Na$_2$Al$_2$SnS$_6$ in No. 12; DFT-r2SCAN; principal component of the electric field gradient at the sodium site: -0.42 ×10²¹ V/m²; η of the EFG at Na: 0.35; magnitude of the Na quadrupole coupling constant: 1.06 MHz; maximum sodium nuclear quadrupole resonance (NQR) frequency: 0.539 MHz; principal component of the electric field gradient at the aluminum site: 0.23 ×10²¹ V/m²; η of the EFG at Al: 0.17
Sc2ZrAlO in P4/mmm; DFT-r2SCAN; 450 nm reflectance: 53 %; 550 nm reflectance: 56 %; 633 nm reflectance: 58 %; 650 nm reflectance: 56 %
CaBi2HfO6 in R3, Li on Ca's site, in the growth that favours it most; r2SCAN with HSE06 band edges (remark: further charges may be stable); charge-state +2 formation energy (E$_F$ at the VB maximum): -0.95 eV; charge-state +1 formation energy (E$_F$ at the VB maximum): -0.14 eV; charge-state -1 formation energy (E$_F$ at the VB maximum): 1.92 eV
hexagonal lanthana in No. 164, N dopant on an O site complexed with a Sr dopant on a La site; DFT-HSE06 (remark: the host may rearrange around N_O–Sr_La(+2); the host may rearrange around N_O–Sr_La(+1)); (+1/+2) thermodynamic transition level above the valence band edge: 1.88 eV; (+1/+2) thermodynamic transition level below the conduction band edge: 3.43 eV
NaPdNp2Se4 in Cmcm; DFT-r2SCAN; ⟨V$_{Bader}$⟩(Na): 10.7 Å3; ⟨V$_{Bader}$⟩(Pd): 21.0 Å3; ⟨V$_{Bader}$⟩(Np): 21.2 Å3; ⟨V$_{Bader}$⟩(Se): 32.8 Å3
Sr$_3$YIn$_4$ in No. 123; DFT-r2SCAN; computed energy band gap: 0.00 eV
CsKGa$_2$Br$_8$ in No. 148; r2SCAN+rVV10; effective mass of electrons in the (001) plane: 0.50 m_e; conduction-band effective mass along c: 0.74 m_e
platinum ditelluride in No. 164, ε_[11$\bar{2}$0] = +1%, uniaxial; PET-OMat-S (machine-learned potential); cell volume per atom: 26.1 Å3/atom; vs experiment: unstrained PtTe2 (P-3m1): volume = 24.43 Å³/atom (diffraction)
EuMnCoGe$_2$ in No. 119; DFT-r2SCAN; site-projected magnetic moment of Eu: 6.75 μ_B; site-projected magnetic moment of Mn: 3.46 μ_B; site-projected magnetic moment of Co: -1.45 μ_B; site-projected magnetic moment of Ge: -0.07 μ_B
aspartic acid in No. 15; r2SCAN+rVV10; distance to the convex hull: 108 meV per atom; energy of cohesion: 4.66 eV/atom; ρ: 1.74 g/cm^3
KV$_5$S$_8$ in No. 8; DFT-r2SCAN; averaged K self-IFC: 25 N/m; averaged V self-IFC: 162 N/m; averaged S self-IFC: 142 N/m
Yb(OH)$_2$Cl in No. 11, at a temperature of 300 K; r2SCAN+rVV10; phonon frequency at 50% of cumulative κ$_{lat}$ (grain size 100 nm): 73 cm⁻¹; phonon frequency at 90% of cumulative κ$_{lat}$ (grain size 100 nm): 167 cm⁻¹
LaYIr$_2$AlGa$_2$ in No. 8, 1/1 SL; DFT-r2SCAN; mean nearest-neighbour distance of La: 2.897 Å; mean nearest-neighbour distance of Y: 3.002 Å
lutetium oxybromide in No. 129; r2SCAN+rVV10 and r2SCAN; electron polaron coupling constant α: 2.93; electron polaron binding energy: 91 meV; e⁻ polaron eff. mass: 1.1 m_e; Frohlich coupling strength for holes: 4.65; polaron binding energy E$_p$ (holes): 151 meV; mean polar LO phonon energy: 30 meV
ordered Hf$_{0.75}$Zr$_{0.25}$O$_2$ in No. 1, Nd dopant on a Zr site, under the most favorable growth conditions for the defect; r2SCAN with HSE06 band edges; charge-state +1 formation energy (E$_F$ at the VB maximum): 2.10 eV; charge-state 0 formation energy (E$_F$ at the VB maximum): 2.20 eV; charge-state -1 formation energy (E$_F$ at the VB maximum): 3.07 eV
BiCuMo$_2$O$_8$ in No. 1; DFT-r2SCAN; Kurtz–Perry effective second-harmonic generation coefficient d$_{KP}$: 33.3 pm/V; max. d$_{SHG}$ (all polarizations parallel): 69.2 pm/V; Miller's delta: 0.128 pm/V